Computed values

## HfAuIn intermetallic [F-43m, No. 216]
r²SCAN results
bandgap pressure coefficient αP: 5.0 meV/GPa
calculated bandgap volume deformation potential αV: -0.63 eV
calculated direct-gap volume deformation potential aV: -0.57 eV
modulus of hydrostatic compression: 125 GPa

## C7H8N2O3S [P-1, No. 2]
r²SCAN+rVV10 results
bandgap pressure coefficient αP: -68.9 meV/GPa
calculated bandgap volume deformation potential αV: 0.96 eV
calculated direct-gap volume deformation potential aV: 0.75 eV
modulus of hydrostatic compression: 14.0 GPa

## barium silver antimonide BaAgSb [P-6m2, No. 187]
r²SCAN+rVV10 results
bandgap pressure coefficient αP: -2.4 meV/GPa
calculated bandgap volume deformation potential αV: 0.11 eV
calculated direct-gap volume deformation potential aV: -2.84 eV
modulus of hydrostatic compression: 44.4 GPa

## CsSrF3 [Pm-3m]
r²SCAN results
bandgap pressure coefficient αP: 90.2 meV/GPa
calculated bandgap volume deformation potential αV: -4.06 eV
calculated direct-gap volume deformation potential aV: -4.06 eV
modulus of hydrostatic compression: 45.0 GPa

## Ca7 N9 Si2 Ta1 [P2_1/m, No. 11]
r²SCAN results
bandgap pressure coefficient αP: -2.1 meV/GPa
calculated bandgap volume deformation potential αV: 0.23 eV
calculated direct-gap volume deformation potential aV: 0.23 eV
modulus of hydrostatic compression: 108 GPa

## indium titanium oxide In2TiO5 [Pnma, No. 62]
r²SCAN results
bandgap pressure coefficient αP: 32.7 meV/GPa
calculated bandgap volume deformation potential αV: -5.91 eV
calculated direct-gap volume deformation potential aV: -6.40 eV
modulus of hydrostatic compression: 181 GPa

## Ag2 S4 Si1 Sr1 [I222, No. 23]
r²SCAN results
bandgap pressure coefficient αP: -12.1 meV/GPa
calculated bandgap volume deformation potential αV: 0.59 eV
calculated direct-gap volume deformation potential aV: 1.71 eV
modulus of hydrostatic compression: 48.7 GPa

## Ca6In2NSe [Fm-3m]
r²SCAN+rVV10 results
bandgap pressure coefficient αP: -3.9 meV/GPa
calculated bandgap volume deformation potential αV: 0.17 eV
calculated direct-gap volume deformation potential aV: 0.17 eV
log-log slope of magnetic moment versus volume: 0.36
modulus of hydrostatic compression: 43.1 GPa

## C28H28Br2Cd2N4O10 [P-1]
r²SCAN+rVV10 results
bandgap pressure coefficient αP: -310 meV/GPa
calculated bandgap volume deformation potential αV: 3.01 eV
calculated direct-gap volume deformation potential aV: 2.95 eV
modulus of hydrostatic compression: 9.7 GPa

## BaAg2Hg2O4 [P4/nbm]
r²SCAN results
bandgap pressure coefficient αP: -90.8 meV/GPa
calculated bandgap volume deformation potential αV: 5.12 eV
calculated direct-gap volume deformation potential aV: 4.15 eV
modulus of hydrostatic compression: 56.4 GPa

## CsNiBr3 [P63/mmc]
r²SCAN+U+rVV10 results
bandgap pressure coefficient αP: -41.6 meV/GPa
calculated bandgap volume deformation potential αV: 0.83 eV
calculated direct-gap volume deformation potential aV: 0.67 eV
log-log slope of magnetic moment versus volume: 0.05
modulus of hydrostatic compression: 19.9 GPa

## B9 Ba3 In1 O18 [P6_3/m, No. 176]
r²SCAN results
bandgap pressure coefficient αP: 70.1 meV/GPa
calculated bandgap volume deformation potential αV: -3.79 eV
calculated direct-gap volume deformation potential aV: -3.63 eV
modulus of hydrostatic compression: 54.1 GPa

## calcium palladium oxide CaPd3O6 [Cmmm, No. 65]
r²SCAN results
bandgap pressure coefficient αP: 10.6 meV/GPa
calculated bandgap volume deformation potential αV: -1.96 eV
calculated direct-gap volume deformation potential aV: -2.12 eV
modulus of hydrostatic compression: 184 GPa

## lithium cobalt oxide LiCo2O4 [P2/m, No. 10]
r²SCAN+U results
bandgap pressure coefficient αP: -20.3 meV/GPa
calculated bandgap volume deformation potential αV: 1.74 eV
calculated direct-gap volume deformation potential aV: 1.40 eV
log-log slope of magnetic moment versus volume: 1.12
modulus of hydrostatic compression: 85.7 GPa

## C28H16Cd2N4O8 [P-1, No. 2]
r²SCAN+rVV10 results
bandgap pressure coefficient αP: -92.0 meV/GPa
calculated bandgap volume deformation potential αV: 1.18 eV
calculated direct-gap volume deformation potential aV: 0.57 eV
modulus of hydrostatic compression: 12.8 GPa

## wolframite-type NiMoO4
r²SCAN+U results
bandgap pressure coefficient αP: -9.6 meV/GPa
calculated bandgap volume deformation potential αV: 1.58 eV
calculated direct-gap volume deformation potential aV: 0.95 eV
log-log slope of magnetic moment versus volume: 0.13
modulus of hydrostatic compression: 165 GPa

## perovskite PrCrO3
r²SCAN+U results
remark: 4f levels left out; 4f moments left out
bandgap pressure coefficient αP: 6.2 meV/GPa
calculated bandgap volume deformation potential αV: -1.15 eV
calculated direct-gap volume deformation potential aV: -0.76 eV
log-log slope of magnetic moment versus volume: 0.24
modulus of hydrostatic compression: 187 GPa

## Ag6 O8 S1 Si1 [I4_1/amd, No. 141]
r²SCAN results
bandgap pressure coefficient αP: 2.1 meV/GPa
calculated bandgap volume deformation potential αV: -0.18 eV
calculated direct-gap volume deformation potential aV: -0.18 eV
modulus of hydrostatic compression: 85.0 GPa

## strontium manganese zirconium oxide Sr3Mn2ZrO9 [P-3m1, No. 164]
r²SCAN+U results
bandgap pressure coefficient αP: 35.7 meV/GPa
calculated bandgap volume deformation potential αV: -6.32 eV
calculated direct-gap volume deformation potential aV: -6.73 eV
log-log slope of magnetic moment versus volume: 0.47
modulus of hydrostatic compression: 177 GPa

## strontium cobalt oxide Sr6Co5O15 [C2, No. 5]
r²SCAN+U results
bandgap pressure coefficient αP: -29.8 meV/GPa
calculated bandgap volume deformation potential αV: 3.32 eV
calculated direct-gap volume deformation potential aV: 3.30 eV
log-log slope of magnetic moment versus volume: 0.78
modulus of hydrostatic compression: 112 GPa

## calcium titanium oxide CaTi2O4 [I4_1/a, No. 88]
r²SCAN+U results
bandgap pressure coefficient αP: -5.9 meV/GPa
calculated bandgap volume deformation potential αV: 0.87 eV
calculated direct-gap volume deformation potential aV: 1.10 eV
log-log slope of magnetic moment versus volume: 0.38
modulus of hydrostatic compression: 147 GPa

## C11H4O3S2 [P21]
r²SCAN+rVV10 results
bandgap pressure coefficient αP: -150 meV/GPa
calculated bandgap volume deformation potential αV: 1.89 eV
calculated direct-gap volume deformation potential aV: 1.89 eV
modulus of hydrostatic compression: 12.6 GPa

## Co2Te3O8 [C2/c]
r²SCAN+U results
bandgap pressure coefficient αP: -92.7 meV/GPa
calculated bandgap volume deformation potential αV: 4.93 eV
calculated direct-gap volume deformation potential aV: 4.98 eV
log-log slope of magnetic moment versus volume: 0.04
modulus of hydrostatic compression: 53.2 GPa
lab value: bulk modulus 40 GPa (powder, synchrotron X-ray diffraction in neon)

## Mg7NiO8 [P4/mmm]
r²SCAN+U results
bandgap pressure coefficient αP: 10.6 meV/GPa
calculated bandgap volume deformation potential αV: -1.82 eV
log-log slope of magnetic moment versus volume: 0.05
modulus of hydrostatic compression: 171 GPa